tetragonal Hf$_{4}$C$_{3}$N (space group P4/mmm) was studied in DFT-HSE06, where its density of states within about 0.2 eV of the Fermi level equals 0.143 states/eV per atom.

Within SevenNet-l3i5 (machine-learned potential), rhombohedral BiBaO$_{3}$ is found to have a lowest optical phonon at the zone centre (negative if imaginary) of 34.52 cm⁻¹.

YInTeO6 (space group P312) was studied in DFT-r2SCAN, where its elastic constant (C11) equals 278 GPa, its elastic constant (C12) equals 137 GPa, its elastic constant (C13) equals 98.9 GPa, its elastic constant (C33) equals 172 GPa, its elastic constant (C44) equals 78.3 GPa and its elastic constant (C15) equals -14.0 GPa.

Within r2SCAN+rVV10, monoclinic PuAg$_{2}$Cl$_{6}$ (space group P2$_{1}$/c) is found to have a mean electron mass of 21.00 electron masses.

orthorhombic GaSc$_{2}$Ge$_{2}$ (space group Immm) was studied in DFT-r2SCAN, where its quadrupole coupling size (Ga) equals 27.1 MHz, its highest NQR line (Ga) equals 15.6 MHz, its field gradient Vzz (Ge) equals -10.7 ×10²¹ V/m², its field gradient's asymmetry (Ge) equals 0.89, its quadrupole coupling size (Ge) equals 50.9 MHz and its highest NQR line (Ge) equals 7.91 MHz.

N on S's site in Cu2CdGeTe2S2 (space group C2) (in the growth that favours it most) was studied in r2SCAN with HSE06 band edges, where its formation energy with Fermi level in mid gap equals 2.56 eV.

Within r2SCAN shifted to the HSE06 gap, Rb3ErF6 (space group Fm-3m) is found to have an onset of direct absorption at 10 per μm of 9.12 eV, a direct absorption at 589 nm of 0.00 per μm and an efficiency of an ideal solar cell 0.5 μm thick by direct absorption of 0.0 %.

Within r2SCAN+rVV10, I$\bar{4}$2d ZnGeAs$_{2}$ (110) grown on I$\bar{4}$2d CuGaSe$_{2}$ (110) is found to have a work of separation of 1.38 J/m², a shortest distance across of 2.33 Å and an interface dipole of -0.01 eV.

chalcopyrite Ga$_{0.5}$Al$_{0.5}$N (at 300 K) was studied in DFT-r2SCAN, where its lattice thermal conductivity equals 100 W/(m K), its isotopically pure lattice thermal conductivity equals 110 W/(m K), its lattice thermal conductivity in 100 nm grains equals 27 W/(m K), its lattice thermal diffusivity equals 41 mm²/s, its isochoric heat capacity equals 2.47 MJ/(m³ K) and its heat capacity weighted anharmonic linewidth percent of frequency equals 0.31.

triclinic Zr$_{4}$YO$_{9}$ (space group P1) (at 10 GPa) was studied in AM05, where its density of states within about 0.4 eV of the Fermi level equals 0.283 states/eV per atom.

Within r2SCAN+U, NiCrV4O12 (space group P1) is found to have a site moments (Ni) of -1.68 μB and a site moments (Cr) of 2.42 μB.

rhombohedral InAl$_{3}$B$_{4}$O$_{12}$ (space group R32) was studied in DFT-r2SCAN, where its rms displacement at 298 K (O, c) equals 0.076 Å and its rms displacement at 298 K (O, perpendicular to c) equals 0.064 Å.

Within DFT-r2SCAN, monoclinic Pt$_{4}$Rh$_{3}$Co$_{2}$ (space group C2/m) is found to have a states at the Fermi level per eV per atom of its element (Co 3d) of 0.88, a states at the Fermi level per eV per atom of its element (Rh 4d) of 1.06 and a states at the Fermi level per eV per atom of its element (Pt 5d) of 0.62.

The (100) face of monoclinic Zr$_{8}$CN$_{2}$ (space group C2/m) (outermost layer Zr, subsurface Zr$_{3}$N) was studied in DFT-r2SCAN, where its surface energy equals 1.68 J/m².

Within DFT-r2SCAN, orthorhombic AlLaO$_{3}$ (space group Cmcm) (at 300 K) is found to have a frequency below which heat is carried (50%) of 53 cm-1 and a frequency below which heat is carried (90%) of 203 cm-1.

The (10$\bar{2}$) face of monoclinic ScYTe$_{3}$ (space group P2$_{1}$/m) (outermost layer Te, subsurface YTe, Sc and Te, from the bulk band edges) was studied in r2SCAN+rVV10, where its surface ionization energy equals 5.84 eV.

RbFePaO4 (space group Imma) was studied in r2SCAN+U, where its distance to the next valence band of its spin equals 0.00 eV.

tetragonal ScBaSe$_{2}$F (space group P4/mmm) was studied in HSE06+SOC, where its undoped conductivity over relaxation time (a, 900 K) equals 8.8e-05 ×10¹⁸ per Ω m s and its undoped conductivity over relaxation time (c, 900 K) equals 1.1e-05 ×10¹⁸ per Ω m s.

rhombohedral InPd$_{6}$Ba$_{2}$B (space group R$\bar{3}$m) was studied in DFT-r2SCAN, where its absorption of a small sphere in water (400 to 700 nm) equals 21 μm²/μm³ and its absorption of a small sphere in water (700 to 1350 nm) equals 7.5 μm²/μm³.

orthorhombic FeB (space group Cmcm) (+1.5% uniaxial strain along [010], other dimensions held) was studied in r2SCAN-L, where its density of states within about 0.2 eV of the Fermi level equals 0.699 states/eV per atom, its mean Fermi velocity equals 3.033 10⁵ m/s, its spin polarisation near the Fermi level equals -43.18 % and its largest spin moment on one atom equals 1.556 μB. In experiments on unstrained FeB (Pnma), the ordered moment is 1.1 μB (for Fe, 4 K, magnetisation).

hexagonal Ga$_{3}$AuY$_{3}$Ge$_{2}$ (space group P$\bar{6}$2m) was studied in DFT-r2SCAN, where its field gradient Vzz (Y) equals 1.76 ×10²¹ V/m², its field gradient's asymmetry (Y) equals 0.81, its field gradient Vzz (Ga) equals -4.07 ×10²¹ V/m², its field gradient's asymmetry (Ga) equals 0.33, its quadrupole coupling size (Ga) equals 16.8 MHz and its highest NQR line (Ga) equals 8.57 MHz.

Within PBEsol+SOC, orthorhombic Ir$_{2}$Fe$_{3}$Cr$_{3}$N$_{2}$ (space group Fmmm) (remark: doubtful) is found to have a density of states within about 0.4 eV of the Fermi level of 1.060 states/eV per atom, a largest spin moment on one atom of 2.280 μB and a largest orbital moment on one atom, in size of 0.083 μB.

Within r2SCAN+rVV10, Ga3AlSe4 (space group P63mc) (at 300 K) is found to have a median speed (heat carriers along the best direction) of 1.8 km/s and a median lifetime (heat carriers along the best direction) of 40 ps.

Rb4Tb3NpS8 (space group R-3m) was studied in r2SCAN+rVV10 (remark: 4f levels left out), where its energy above hull equals 1 meV/atom, its density equals 4.95 g/cm³, its net moment without 4f moments equals 4 μB per formula unit and its formation energy with spin-orbit coupling equals -2.091 eV/atom.

orthorhombic MoCuTeO$_{6}$ (space group P2$_{1}$2$_{1}$2) was studied in r2SCAN+rVV10, where its exfoliation energy equals 31.8 meV/Å², its exfoliation energy equals 47 meV/atom and its layer ionisation energy equals 7.02 eV.

monoclinic FeMnAs$_{4}$ (space group P2/m) was studied in DFT-r2SCAN, where its states at the Fermi level per eV per atom of its element (Mn 3d) equals 0.19, its states at the Fermi level per eV per atom of its element (Fe 3d) equals 0.11, its states at the Fermi level per eV per atom of its element (As 4s) equals 0.005 and its states at the Fermi level per eV per atom of its element (As 4p) equals 0.046.

Within DFT-r2SCAN, TiAu4Al (space group Cmmm) is found to have a permittivity at 633 nm (ε1) of 2.3 and a permittivity at 633 nm (ε2) of 25.

Pd6SnAs (space group P4/mmm) was studied in DFT-r2SCAN, where its absorption of a small sphere in water (400 to 700 nm) equals 12 μm²/μm³ and its absorption of a small sphere in water (700 to 1350 nm) equals 3.2 μm²/μm³.

Within DFT-HSE06, Sn on Si's site next to Sn on Si's site in α-quartz SiO2 (space group P3221) is found to have a binding energy (positive if they attract) (Sn_Si(0) + Sn_Si(0) → Sn_Si–Sn_Si(0)) of -0.19 eV.

the In$_{0.3125}$Ga$_{0.6875}$Sb–InAs heterointerface (substrate: GaSb(001)) was studied in HSE06+SOC, where its electron barrier from the first layer into the second equals -0.799 eV, its hole barrier from the first layer into the second equals 0.710 eV, its calculated first layer's gap equals 0.351 eV and its calculated second layer's gap equals 0.263 eV.

monoclinic Sn$_{2}$MnF$_{6}$ (space group C2/c) was studied in DFT-HSE06, where its calculated band gap equals 4.11 eV.

Within DFT-r2SCAN, orthorhombic BeMn$_{4}$B$_{3}$ (space group Imm2) is found to have a largest atomic moment of 2.51 μB, a magnetisation of 1.51 T, a size of the spin polarisation at Fermi level of 10 % and a lead of parallel spins over the best other order of 5 meV per magnetic atom.